{"compound": "rock-salt ZrC", "space_group": "Fm-3m", "method": "PET-OMAD-S (machine-learned potential)", "remark": "without LO-TO splitting", "highest zone-center phonon frequency [cm⁻¹]": 399, "lab value": "zone-centre TO phonon 13 THz (zone-centre optical mode, TO and LO not distinguished)"}
{"compound": "WMoSi", "space_group": "F-43m", "system": "constrained to the WRuSi lattice", "method": "DFT-PBEsol", "density of states within about 0.2 eV of the Fermi level [states/eV per atom]": 0.712, "mean Fermi velocity [10⁵ m/s]": 5.239}
{"compound": "YbZnH3", "space_group": "Pm-3m", "method": "DFT-r2SCAN", "density [g/cm³]": 7.80, "energy above competing phases [meV/atom]": 345, "cohesive energy [eV/atom]": 2.23, "states at Fermi level [per eV per atom]": 0.25}
{"compound": "Bi2Te5O13", "space_group": "P-1", "method": "r2SCAN+rVV10", "lowest optical vibration at Γ [cm⁻¹]": 43, "highest vibration at Γ, with the longitudinal shift [cm⁻¹]": 805, "least principal static permittivity": 15.34}
{"compound": "MgAgAs", "space_group": "F-43m", "system": "spin-unpolarized", "method": "DFT-r2SCAN", "volume [Å³ per atom]": 20.1, "lab value": "MgAgAs (F-43m): volume 20.25 Å³/atom (diffraction)"}
{"compound": "Sr2AlSn5", "space_group": "P4/mmm", "method": "DFT-r2SCAN", "share of sunlight that a flat surface absorbs [%]": 19, "plasmonic quality −ε1/ε2 at 532 nm": 1.54, "reflectance at 532 nm [%]": 80, "transmittance of daylight through a film 10 nm thick [%]": 18, "contrast of the reflectance between polarisations at 532 nm [points]": 5}
{"compound": "WO3", "space_group": "P-421m", "system": "molybdenum-on-tungsten substitution, 1-in-8 replacement", "method": "DFT-r2SCAN", "lattice constant a [Å]": 7.591, "lattice constant c [Å]": 3.898, "mean distance from the doped site to its 6 nearest neighbours [Å]": 1.927, "change in volume per atom [%]": 0.119}
{"compound": "Rb", "space_group": "Im-3m", "system": "biaxially strained by +1.6% in the (001) plane", "method": "WC", "calculated band gap [eV]": 0.00, "lab value": "unstrained Rb (Im-3m): band gap 0 eV (a metal, no gap)"}
{"compound": "Li2TlO(OH)", "space_group": "Amm2", "method": "DFT-HSE06", "calculated least direct gap [eV]": 1.84}
{"compound": "ThAu2As2", "space_group": "P-3m1", "method": "DFT-HSE06", "volume [Å³ per atom]": 22.5}
{"compound": "CaNiO3", "space_group": "R-3", "method": "DFT-r2SCAN", "formation energy [eV per atom]": -1.82}
{"compound": "RbKO", "space_group": "F-43m", "method": "r2SCAN+rVV10", "calculated least direct gap [eV]": 2.61}
{"compound": "Li3Ga2", "space_group": "R-3m", "method": "RPBE", "density of states within about 0.2 eV of the Fermi level [states/eV per atom]": 0.181, "Drude plasma energy (mean over directions) [eV]": 5.746, "Drude plasma energy (in the basal plane) [eV]": 5.961, "Drude plasma energy (along c) [eV]": 5.290, "resistivity times mean free path, ρλ (mean over directions) [10⁻¹⁶ Ω m²]": 15.20, "resistivity times mean free path, ρλ (in the basal plane) [10⁻¹⁶ Ω m²]": 14.08}
{"compound": "YTh2", "space_group": "I4/mmm", "method": "DFT-PBEsol", "logarithmic mean energy of the phonons that couple [meV]": 9.1, "London penetration depth without defects [nm]": 57, "coherence length without defects [nm]": 207, "spread of the superconducting gap over the Fermi surface [%]": 29, "product of λ and the phonons' mean square energy [meV²]": 67}
{"compound": "VSi", "space_group": "Amm2", "method": "DFT-PBEsol", "density of states within about 0.4 eV of the Fermi level [states/eV per atom]": 0.636}
{"compound": "Li2ZrSiO5", "space_group": "P-1", "method": "DFT-r2SCAN", "density [g/cm³]": 3.43, "energy above competing phases [meV/atom]": 53, "cohesive energy [eV/atom]": 6.10}